Q: What does r2SCAN+rVV10 give for MFM-300(V(IV)) (C₁₆H₆O₁₀V₂)?
A: The magnetic moment at the V site is 0.79 μB.

Q: What does r2SCAN meta-GGA give for NpOSe in P4/nmm?
A: The magnetic moment at the Np site is 2.74 μB, the magnetic moment at the O site is -0.05 μB and the magnetic moment at the Se site is -0.13 μB.

Q: What does r2SCAN meta-GGA give for CrAu₁₄Al in Amm2?
A: The magnetic moment at the Cr site is 3.83 μB.

Task: estimate the r2SCAN meta-GGA result for V2RhPt9 in P4/mmm.
Answer: magnetic moment at the V site 1.51 μB and magnetic moment at the Rh site -0.45 μB

Task: estimate the r2SCAN meta-GGA result for Co3Ni12Ga in P4/mmm.
Answer: magnetic moment at the Ga site -0.03 μB

Task: estimate the r2SCAN meta-GGA result for YRu₂ in Fd3̄m.
Answer: magnetic moment at the Y site -0.05 μB and magnetic moment at the Ru site 0.20 μB

Task: estimate the r2SCAN meta-GGA result for FeCr₂S₄ (iron chromium sulfide) in C2/m.
Answer: magnetic moment at the Fe site -3.35 μB and magnetic moment at the Cr site 2.66 μB
Experiment gives FeCr2S4 (Fd-3m) an ordered moment of 4.2 μB (powder, for Fe, neutron diffraction). Experiment gives FeCr2S4 (Fd-3m) an ordered moment of 2.9 μB (for Cr, at 4.2 K, by neutron diffraction, on a powder).

Q: What does r2SCAN+rVV10 give for NaCeSe₂ in R3̄m?
A: The magnetic moment at the Ce site is 1.01 μB.

Task: estimate the r2SCAN meta-GGA result for La₈CoPd₂ in C2/m.
Answer: magnetic moment at the Co site 0.18 μB

Task: estimate the r2SCAN meta-GGA result for Mn₂NiRh₉ in P4/mmm.
Answer: magnetic moment at the Ni site 1.00 μB

Task: estimate the r2SCAN meta-GGA result for TiFeAl in Cmcm.
Answer: magnetic moment at the Ti site -0.62 μB and magnetic moment at the Fe site 2.24 μB